Benchmark for Mn5Si3-type Y5Si3

Heat capacity at 300 K. Calculations give 192.8 J/(K mol Y5Si3) with r2SCAN. In the lab it is 187.1 J/(mol K) (heat capacity, 293.8 K).

Lattice constant a. Calculations give 8.419 Å with r2SCAN+D3, 8.438 Å with MS2, 8.374 Å with PBEsol, 8.436 Å with PBE0, 8.451 Å with PBE, 8.447 Å with r2SCAN0, 8.349 Å with revPBE+D3, 8.474 Å with rVV10, 8.408 Å with vdW-DF3-opt2, 8.438 Å with r2SCAN+rVV10, 8.373 Å with PBE+D3, 8.455 Å with r2SCAN, 8.307 Å with LDA and 8.436 Å with HSE06. Experiment gives 8.41 Å, 8.4 Å (D8_8), 8.403 Å (Mn5Si3 type) and 8.409 Å (polycrystal, powder X-ray diffraction).

Debye temperature. Calculations give 403 K with r2SCAN. In the lab it is 348 K (calorimetric, low-temperature specific heat).

Resistivity at 300 K. Calculations give 132.1 μΩ cm with phonons alone in r2SCAN, at 300 K and 130 μΩ cm with r2SCAN. Measurements give 102 μΩ cm (293 K).

Lattice constant c. Calculations give 6.28 Å with PBE+D3, 6.375 Å with HSE06, 6.324 Å with revTPSS, 6.226 Å with LDA, 6.376 Å with r2SCAN+D4, 6.331 Å with rev-vdW-DF2, 6.377 Å with PBE, 6.354 Å with r2SCAN+D3, 6.399 Å with r2SCAN, 6.513 Å with BLYP, 6.374 Å with PBE0, 6.428 Å with revPBE, 6.287 Å with PBEsol and 6.317 Å with HSEsol. Measurements give 6.3 Å (D8_8), 6.303 Å and 6.352 Å (Mn5Si3 type).

Band gap. Calculations give 0.00 eV with PBEsol, 0.00 eV with PBE, 0.00 eV with r2SCAN, 0.00 eV with r2SCAN+rVV10, 0.00 eV with TPSS, 0.00 eV with LDA and 0.00 eV with revTPSS. Measurements give 0 eV (a metal, no gap).